| Crystal | Symmetry | System | lab value | Theory | Remark | Result |
|---|---|---|---|---|---|---|
| C3H12Li2N6O7S | C2/c | - | - | r2SCAN+rVV10 | - | mean Bader atomic volume of lithium 3.0 Å³; mean Bader atomic volume of carbon 4.1 Å³; mean Bader atomic volume of oxygen 16.6 Å³; mean Bader atomic volume of nitrogen 16.9 Å³; mean Bader atomic volume of hydrogen 2.9 Å³; mean Bader atomic volume of sulfur 3.5 Å³ |
| Ba3Ir(CN)3 | #176 | - | - | HSE06 + spin-orbit coupling | - | ratio of electrical conductivity to relaxation time at 600 K without doping 0.00014 ×10¹⁸ per Ω m s; ratio of electrical conductivity to relaxation time at 900 K without doping 0.0095 ×10¹⁸ per Ω m s |
| MgBe2S3 | #9 | - | - | r²SCAN | - | band gap pressure coefficient -27.3 meV/GPa; calculated volumetric deformation potential of the energy gap 2.22 eV; calculated volume deformation potential of the minimum direct band gap 2.02 eV; bulk modulus of elasticity 81.5 GPa |
| Mn7PtN2 | #123 | - | - | r²SCAN | - | density of states at the Fermi energy including spin-orbit interaction 0.50 per eV per atom; atomization energy per atom with SOC 4.21 eV per atom |
| MgCu2Ag | #59 | - | - | r²SCAN | - | free-carrier plasma energy without interband screening 7.83 eV; lowest principal unscreened plasma frequency 7.38 eV; ħω of the lowest plasmon 8.82 eV; plasmonic quality factor −ε_1/ε_2 at 633 nm 3.5; solar absorptance of an opaque sample 17 %; luminous transmittance of a 10 nm thick film 43 % |
| BaBi7Ti6O24 | P1 | - | - | r²SCAN | - | stiffness coefficient c11 217 GPa; stiffness coefficient c12 30.8 GPa; stiffness coefficient c13 63.5 GPa; stiffness coefficient c22 180 GPa; stiffness coefficient c23 51.9 GPa; stiffness coefficient c33 110 GPa |
| TiNb3O6 | #148 | electron carriers | - | HSE06 + spin-orbit coupling | - | (S²σ/τ)_max at T = 300 K 12 ×10¹⁰ W/(m K² s); (S²σ/τ)_max at T = 600 K 15 ×10¹⁰ W/(m K² s); (S²σ/τ)_max at T = 900 K 13 ×10¹⁰ W/(m K² s) |
| Mn6FeCo5 | #71 | - | - | r²SCAN | - | electric field gradient V_zz at Fe 1.07 ×10²¹ V/m²; asymmetry parameter η of the Fe EFG tensor 0.12 |
| HgBeSe2 | #122 | - | - | AFQMC on cohesion (against r2SCAN+rVV10) | - | ΔE_coh (AFQMC − DFT) -0.15 eV per atom |
| InGaSe2 | P-6m2 | temperature: 300, mass of: Ga, mass: 114.8 | - | Boltzmann equation in r2SCAN+rVV10, with Ga's mass set to 114.8 | - | relative coherence contribution to the lattice thermal conductivity at 300 K (BTE, r2SCAN, one element's mass changed) 0.36 %; Γ_4ph/Γ_total of heat-carrying phonons at 300 K (r2SCAN, BTE, mass of one element changed) 12.3 %; phonon MFP at 50% κ_L accumulation at 300 K from the r2SCAN BTE with the atomic mass of one element modified 85.6 nm; κ_ph,a (300 K, r2SCAN BTE, modified mass for one atomic species) 12.99 W/m-K; κ_l,b (300 K, BTE, r2SCAN, mass substitution on one element) 12.99 W/m-K; κ_ph ∥ c (300 K, phonon BTE, DFT-r2SCAN, modified mass for one element) 0.94 W/m-K |
| defect chalcopyrite manganese gallium selenide | - | - | - | r2SCAN and PBEsol+U | - | max. longitudinal piezo coefficient e 0.07 C/m²; maximum longitudinal piezoelectric strain coefficient 1.3 pC/N; maximum piezoelectric strain constant in shear 4.3 pC/N; hydrostatic piezoelectric strain coefficient (magnitude) 0.0 pC/N; effective g_33 along the optimum direction 14.1 mV m/N; maximum thickness-mode electromechanical coupling coefficient k_t² 0.1 % |
| Cu6FeO8 | #225 | - | - | r2SCAN+U+rVV10 | the magnetic order is undecided | site magnetic moment (max.) 4.07 μB; saturation magnetization 0.25 T; absolute value of the spin polarization at E_F 67 %; energy of the lowest non-ferromagnetic order relative to the ferromagnetic state -38.1 meV per magnetic atom |
| ordered CdS0.5Se0.5 | #160 | (0001) in-plane biaxial strain of +1.5% | - | HSEsol | - | calculated direct gap E_g,dir 1.492 eV |
| Pb2(BO3)F | P63/m | - | volume 15.75 Å³/atom (296 K, diffraction) | r²SCAN | - | average volume per atom 16 Å^3/atom |
| B5P3Sb2 | #160 | (0001) in-plane biaxial strain of +2% | - | SevenNet-0+D3(BJ) (machine-learned potential) | - | frequency of the lowest Γ-point optical mode (negative values denote imaginary frequencies) 62.43 cm^-1 |
| VMoO5 | Cm | - | - | r2SCAN+U+rVV10 and HSE06 | - | optical dielectric constant 8.04; ionic contribution to the dielectric constant 5.60; refractive index n 2.84; refractive index anisotropy (Δn) 1.837; sub-bandgap reflectance 0.229; electronic part of the polarisability (α_el) 15.1 Å³ per formula unit |